Simulation summary

Ga4Se3 (Pnnm) by vdW-DF-cx → E_f -0.43 eV per atom
NaBa3NbS6 (R-3c) by HSE06 → theoretical VBM–CBM gap 1.82 eV
YScRu4 (F-43m) by r²SCAN → compression modulus 181 GPa
Rb2BaHgCl6 (P21/c) by r²SCAN+rVV10 → principal EFG component Vzz at the Rb site -2.16 ×10²¹ V/m², η of the EFG at Rb 0.31, modulus of the rubidium nuclear quadrupole coupling e²Qq/h 6.97 MHz, highest-frequency Rb NQR line 3.54 MHz, principal EFG component Vzz at the Ba site 1.32 ×10²¹ V/m², η of the EFG at Ba 0.83
CoW3(PO4)6 (R3) by r²SCAN+U → volume 13.7 Å³/atom
LaGaBi2 (P4/mmm) by r²SCAN+rVV10 → E_f -0.57 eV per atom
Bi5Nb2O12 (C2/m) by r²SCAN → E(VB) − E(VB−1) in the spin channel of the valence-band maximum 1.54 eV
LiAl5Sb4Te2 (C2) by r²SCAN → E_f -0.43 eV per atom
Hf2ZrPt4Sb4 (I-42m), at 600 K by r²SCAN → single-grain lattice thermal conductivity κl (a axis, 100 nm grain) 2.6 W/m·K, single-grain lattice thermal conductivity κl (b axis, 100 nm grain) 2.6 W/m·K, lattice thermal conductivity κL of an individual 100 nm crystallite along the c axis 2.2 W/m·K
CuMg4O5 (C2/m) by r²SCAN → max. phonon frequency 684 cm⁻¹, average phonon frequency ⟨ω⟩ 375 cm⁻¹, Debye temp. (from avg. phonon frequency) 719 K, maximum phonon gap width Δω_max 0 cm⁻¹, phonon zero-point energy EZP 69.7 meV per atom, heat capacity per unit mass at constant volume and 298 K 0.784 J g⁻¹ K⁻¹
ordered Ba0.5Sr0.25Ca0.25 (Cmmm) by AM05 → lowest ω_opt(Γ) (< 0 if imaginary) 31.24 cm⁻¹
CaCu (R-3m) by r²SCAN+rVV10 → Cu–Cu nearest-neighbor distance 2.38 Å, dNN(Ca–Cu) 3.02 Å
amorphous Bi63Pb37 oxide by r²SCAN+rVV10 (remark: a learned potential made the glass) → ρ 8.381 g/cm³, Young modulus 32.8 GPa, mean cation coordination number 4.45, bond length averaged over all bonds 2.273 Å, energy of formation ΔEf -1.23 eV per atom
MnHfCl6 (R-3) by r²SCAN+U+rVV10 → largest on-site spin moment (sphere-integrated) 4.49 μB
HfAs2O7 (P21/c), substitutional Co impurity at the Hf site by r²SCAN with HSE06 band edges (remark: further charges may be stable) → emission linewidth at room temperature for electron capture by the 0 charge state 0.62 eV
Li2Si2O5 (Pbcn) by r²SCAN → mass density 2.51 g/cm³, E_compound − E_competing phases 2 meV per atom, cohesive energy per atom 5.80 eV per atom [expt.: Li2Si2O5 (phase not stated): density 2.45 g/cm³ (single crystal)]
Sr2Sn3 (Immm) by r²SCAN → 4d-projected local density of states at the Fermi level per eV per strontium atom 0.36, 5s-projected local density of states at the Fermi level per eV per tin atom 0.064, 5p-projected local density of states at the Fermi level per eV per tin atom 0.44
Ba2Np3S8 (C2/m) by r²SCAN+rVV10 → E_hull 79 meV per atom, cohesive energy per atom 5.39 eV per atom, mass density 5.21 g/cm³
KSbS2 (C2/c) by HSE06 → theoretical VBM–CBM gap 2.21 eV [expt.: band gap 1.67 eV (polycrystal, 300 K, database entry flagged as not calculated)]
Ba2PtSn2 (C2/m) by r²SCAN → absorption cross section per unit volume of a small sphere in water from 400 to 700 nm 19 μm²/μm³, absorption cross section per unit volume of a small sphere in water from 700 to 1350 nm 8.1 μm²/μm³
ordered Y3Ag2Al0.5Ga0.5 (C2/m), (010) in-plane biaxial strain of +2.4% by r²SCAN → a-axis lattice constant 15.72 Å, unit-cell parameter b 5.008 Å, lattice parameter c 9.064 Å, mass density 6.039 g/cm³, ⟨dNN⟩ 3.094 Å, shortest Y nearest-neighbour distance 3.063 Å
NaPt2Ga4 (Pnma) by r²SCAN → mass density 9.55 g/cm³, E_compound − E_competing phases 14 meV per atom, cohesive energy per atom 3.95 eV per atom, electronic DOS g(EF) 0.38 per eV per atom
KNa2PuI6 (R3) by r²SCAN+rVV10 → volume 41.1 Å³/atom
C15 YbPt2, neutral Yb vacancy defect, 24-atom supercell, Yb-rich conditions by PET-OMat-S (machine-learned potential) → defect formation energy 2.05 eV